When cubic Co3O4 is calculated with GGA-PBE, the theoretical density is 6.01 g/cm³, the energy above the lowest-energy combination of other phases is -26 meV per atom and the E_coh is 4.96 eV atom⁻¹. When it is measured, the density is 6.07 g/cm³ (288 to 298 K) and the cohesive energy is 4.6535 eV per atom (cubic, 0 K).

When BrH2MgP (space group Pmm2) is calculated with r2SCAN meta-GGA, the formation enthalpy is -0.7 eV atom⁻¹.

We ran GGA-PBEsol on zinc-blende AlSb (+3% axial strain along [110] at fixed cross-section) and found that its calculated E_g (direct) is 1.126 eV. In experiments on unstrained AlSb (F-43m), the smallest direct gap is 2.22 eV (300 K, optical).

When MnVO3 (space group Pna21) (double counting: following, kelvin: 600) is calculated with PBEsol+DMFT at 600 K, paramagnetic, the calculated energy gap of the paramagnetic state from dynamical mean-field theory is 0.0 eV, the largest long-lived local moment along one axis in paramagnetic DMFT is 4.8 μB and the maximum DMFT instantaneous local moment √⟨m_z²⟩ is 4.84 μB.

When stishovite (O2Si) (space group P42/mnm) (P = 8 GPa) is calculated with GGA-PBE, the directional harmonic mean hole mass ⟨1/m_h*⟩⁻¹ is 1.250 m_e.

When BaCu2Ge2 (space group I4/mmm) is calculated with GGA-PBEsol, the theoretical density is 7.01 g/cm³ and the Fermi-level density of states is 0.39 per eV per atom.

We ran r2SCAN meta-GGA on Al2CaO6Th (space group Pmc21) and found that its cell volume per atom is 11 Å^3/atom.

When B2 AlNi is calculated with GGA-PBEsol, the cell volume per atom is 12 Å^3/atom. In the lab, it shows a volume of 11.96 Å³/atom (diffraction).

When carbon-doped BP with a dopant concentration of 10^17.11 cm⁻³, annealed at 700 °C after growth at 1050 °C, an anion share of 0 and a hydrogen pressure of 10^−1 bar is calculated with VASP (PBEsol), the common logarithm of the number of holes per cubic centimeter is 17.06, the acceptor ionisation energy is 0.0616 eV, the log10 of the compensating charge density in cm⁻³ is 14.85 and the chemical-potential supersaturation is -0.219 eV.

We ran r2SCAN meta-GGA on Al5TaTiW (space group P4/mmm) and found that its formation enthalpy is -0.3 eV atom⁻¹.

When IrRhNiAl3 (space group P4mm) is calculated with GGA-PBEsol (remark: without LO-TO splitting), the ω_max(Γ) is 418 cm-1.

When Br2Fr2I4Th (space group I4/mmm) is calculated with HSE06 hybrid DFT, the calculated lowest direct bandgap is 3.89 eV.

When AsBa2Cl (space group R-3m) (at the lattice parameters of Ba2PCl) is calculated with HSE06@PBE, the calculated E_g (direct) is 1.585 eV.

We ran r2SCAN meta-GGA on BaBC7 (space group P-6m2) and found that its theoretical density is 3.29 g/cm³, its E_coh is 7.02 eV atom⁻¹ and its Fermi-level density of states is 0.21 per eV per atom.

When HfS4Sn (space group P-3m1) is calculated with DFT-LDA, the cell volume per atom is 21 Å^3/atom.

When Ag2S4SbTm (space group P2) is calculated with r2SCAN meta-GGA, the formation enthalpy is -0.9 eV atom⁻¹.

When BBe4Gd (space group P6/mmm) is calculated with r2SCAN meta-GGA, the maximum local magnetic moment is 7.10 μB, the magnetic polarization J is 0.00 T, the absolute value of the spin polarization at E_F is 0.0 % and the ferromagnetic stabilization energy relative to the lowest competing magnetic order is -17 meV per magnetic atom.

We ran GGA-PBE on the V_O (q = 0) defect (site 6 of 6) in O9Pb3Ti2Zr (space group Pmm2) (30-atom host supercell) and found that its average nearest-neighbor outward relaxation at the defect site is 0.414 Å and its maximum host-atom displacement is 0.599 Å.

We ran WC on a (101)-oriented film of Hg (ca. 12 Å thick) and found that its workfunction is 4.5 eV.

We ran r2SCAN meta-GGA on C4Mo5Si (space group P-6m2) and found that its theoretical density is 8.24 g/cm³, its energy above the lowest-energy combination of other phases is 115 meV per atom, its E_coh is 6.43 eV atom⁻¹ and its Fermi-level density of states is 0.45 per eV per atom.

We ran GGA-PBE on CsCl-type CaPd (space group Pm-3m) and found that its calculated band gap E_g is 0.0 eV.

When MgTi10H8 (space group I4/mmm) is calculated with GGA-PBE, the theoretical density is 4.14 g/cm³, the energy above the lowest-energy combination of other phases is 48 meV per atom, the E_coh is 4.08 eV atom⁻¹ and the Fermi-level density of states is 0.91 per eV per atom.

We ran r2SCAN+rVV10 on Br3Rb (space group P4/mmm) and found that its static relative permittivity is 17.

We ran r2SCAN meta-GGA on AgCuF6K (space group C2/c) and found that its cell volume per atom is 15 Å^3/atom.

We ran r2SCAN+rVV10 on Cs3Hg2Cl7 (space group I4/mmm) and found that its magnetization M is 0.0 μB/atom.

We ran the Bethe-Salpeter equation (on r2SCAN's bands) on BaBr4K2 (space group I-42d) and found that its E_b^BSE (lowest singlet exciton) is 0.912 eV, its splitting between the lowest singlet and the lowest bright exciton is 70 meV, its offset above S_1 of the lowest singlet exciton that is not optically dark is 0.000 meV and its exciton singlet–triplet splitting is 109.3 meV.

When AcKS2 (space group R-3m) is calculated with the Bethe-Salpeter equation (on r2SCAN's bands), the E_b^BSE (lowest singlet exciton) is 0.502 eV, the splitting between the lowest singlet and the lowest bright exciton is 70 meV, the offset above S_1 of the lowest singlet exciton that is not optically dark is 2 meV, the total oscillator strength of the lowest bright exciton is 3.80 per nm³, the lowest bright exciton oscillator strength for optimally polarised light is 5.7 per nm³ and the exciton singlet–triplet splitting is 135.2 meV.

When AcNiGe3 (space group I4mm) is calculated with r2SCAN meta-GGA, the formation enthalpy is -0.6 eV atom⁻¹.

When NbW3 (space group Fm-3m) is calculated with GGA-PBEsol, the theoretical density is 16.70 g/cm³, the mean nearest-neighbour distance is 2.751 Å, the cell parameter a is 6.352 Å, the average distance between Nb and its 8 nearest neighbours is 2.751 Å and the average distance between W and its 8 nearest neighbours is 2.751 Å.

We ran HSE06@PBE on PtS2Se2Sn (space group C2/m) and found that its calculated E_g (direct) is 1.566 eV.

We ran GGA-PBEsol on Al2Ir (space group P4/mmm) and found that its N(E) within ~0.4 eV of E_F is 0.328 states/eV per atom.

We ran r2SCAN+rVV10 on CoMnTe2 (space group Pccm) and found that its magnetization M is 0.0 μB/atom.